Calculated properties

Ni3Y2S2 (No. 166) by DFT-r2SCAN => atomic volume 17 Å³ per atom
Cu3ZnO4 (Pc) by DFT-r2SCAN => maximum on-site magnetic moment 0.64 Bohr magnetons, μ_0M 0.14 T, magnetic energy difference ΔE = E_other − E_FM (lowest-energy other order) -64.4 meV per magnetic atom
DyNbN2 (No. 194) by DFT-r2SCAN => crystallographic density D_x 9.67 g cm⁻³, formation energy ΔE_cp relative to the most competing phases -14 meV per atom, total DOS at the Fermi energy 0.00 per eV per atom
MnF3 (C2/c), element: Mn by r2SCAN+U+V => mean r2SCAN linear-response U 6.20 eV, mean linear-response V (metal–ligand, r2SCAN) 1.42 eV
phi-AgIn2 (I4/mcm) by DFT (LDA) => atomic volume 21 Å³ per atom; vs lab value: volume = 22.17 Å³/atom (diffraction)
KLi2BO3 (No. 38) by DFT-PBEsol => net spin moment 0.0 Bohr magnetons per atom
LiPbCl3 (Pnma) by r2SCAN+rVV10 => crystallographic density D_x 4.52 g cm⁻³, formation energy ΔE_cp relative to the most competing phases 47 meV per atom, E_coh 3.41 eV atom⁻¹
Ba2AuN (No. 166), start: r²SCAN by G0W0@r2SCAN => smallest direct quasiparticle gap from G0W0 on top of r2SCAN 0.99 eV, ΔE_g (direct minus fundamental, G0W0 from r²SCAN) 0.04 eV
OsTeSe (Pca21) by DFT-r2SCAN => crystallographic density D_x 10.96 g cm⁻³, formation energy ΔE_cp relative to the most competing phases 29 meV per atom, E_coh 4.48 eV atom⁻¹
BaFe2O4 (No. 182) by r2SCAN+U => crystallographic density D_x 4.56 g cm⁻³, formation energy ΔE_cp relative to the most competing phases 31 meV per atom; vs lab value: BaFe2O4 (hexagonal, P63/mmc): density = 4.78 g/cm³ (298 K, X-ray)
AuBe2 (No. 189) by DFT-r2SCAN => net spin moment 0.0 Bohr magnetons per atom
W3Ru4B3 (No. 186) by DFT-r2SCAN => crystallographic density D_x 13.75 g cm⁻³, formation energy ΔE_cp relative to the most competing phases 8 meV per atom, E_coh 7.00 eV atom⁻¹, total DOS at the Fermi energy 0.60 per eV per atom
Pb3CdTe4 (No. 166) by DFT-PBE => calculated smallest direct gap 0.720 eV
Sc3Ni2PtBi3 (No. 119) by r2SCAN+rVV10 => CBM effective mass 1.07 mₑ
SrV2O6 (No. 12) by r2SCAN+rVV10 => elastic shear modulus 26 GPa, elastic modulus 65 GPa
Ag2ZnTeI2 (P3m1) by a fit to the RPA's screening (on r2SCAN's bands) => inverse screening length 1.17 Å⁻¹
B1 HfN by DFT-PBEsol => B_0 292 GPa; vs lab value: bulk modulus = 260 GPa
Co3NiSi8 (No. 221) by PET-OMAD-S (machine-learned potential) => polycrystalline shear wave velocity 4.019 km s⁻¹, Debye characteristic temperature from elastic data 575.3 K
antifluorite K2Se by DFT-HSE06 => calculated direct gap E_g^dir 3.20 eV
GaAl2P2N (No. 8) by DFT-PBEsol (remark: without LO-TO splitting) => ω_max(Γ) 630 1/cm
hcp Cd (P63/mmc) by DFT-r2SCAN (remark: doubtful: it relaxed to a cell whose proportions differ from the given one's by over 8%) => density of electronic states g(E) within roughly 0.2 eV on either side of the Fermi level 0.261 states/eV per atom
CrBe4Al (No. 160) by DFT-PBEsol => net spin moment 0.0 Bohr magnetons per atom
HfRhSi (No. 189) by a learned potential, harmonic, on a structure that the potential relaxed and DFT didn't => wavenumber of the lowest-lying q = 0 optical phonon computed with an ML potential (negative for an unstable mode) 85 1/cm, ML-potential frequency of the top Gamma-point phonon excluding the LO shift 375 1/cm, lowest cell-doubling zone-boundary phonon frequency (MLIP, imaginary modes shown as negative) 71 1/cm, largest imaginary phonon frequency from a machine-learning potential (given as negative, 0 if none) 0 1/cm, maximum phonon frequency (machine-learning potential) 391 1/cm, mean phonon frequency ⟨ω⟩ (MLIP) 207 1/cm
HfIr2Zn (No. 225) by DFT-r2SCAN => net spin moment 0.0 Bohr magnetons per atom
D022 NbPd3 by DFT-PBEsol => density of electronic states g(E) within roughly 0.2 eV on either side of the Fermi level 0.466 states/eV per atom, average v_F 4.596 10⁵ m/s, G_VRH 95.76 GPa, E_Hill 252.2 GPa, single-crystal elastic constant C11 309.1 GPa, single-crystal elastic constant C12 201.5 GPa
CuCd (No. 123), with the lattice vectors of PdCd by DFT-r2SCAN => density of electronic states g(E) within roughly 0.2 eV on either side of the Fermi level 0.261 states/eV per atom
hcp Hf (No. 194), shear strain of +4.5% between the [0001] and [11-20] directions by DFT-PBEsol (remark: without LO-TO splitting) => ω_max(Γ) 109 1/cm
MgSnGeTe3 (No. 156) by r2SCAN+rVV10 (remark: without LO-TO splitting) => ω_max(Γ) 210 1/cm
Ti2SiO5 (No. 141) by r2SCAN+U => maximum on-site magnetic moment 0.63 Bohr magnetons, μ_0M 0.00 T, magnetic energy difference ΔE = E_other − E_FM (lowest-energy other order) -203 meV per magnetic atom
RbCuSe (No. 63), element: Cu by PET-OMAD, harmonic (on a structure that the potential relaxed and DFT didn't) => wavenumber of the lowest-lying q = 0 optical phonon computed with an ML potential (negative for an unstable mode) 26 1/cm, ML-potential frequency of the top Gamma-point phonon excluding the LO shift 338 1/cm, lowest cell-doubling zone-boundary phonon frequency (MLIP, imaginary modes shown as negative) 18 1/cm, largest imaginary phonon frequency from a machine-learning potential (given as negative, 0 if none) 0 1/cm, maximum phonon frequency (machine-learning potential) 342 1/cm, mean phonon frequency ⟨ω⟩ (MLIP) 109 1/cm
BeB2O4 (No. 82) by DFT-r2SCAN => calculated direct gap E_g^dir 7.93 eV
2H-NbS2, 2D form, layer count 4 by r2SCAN+D3(BJ) => energy of cleavage 0.5 J/m2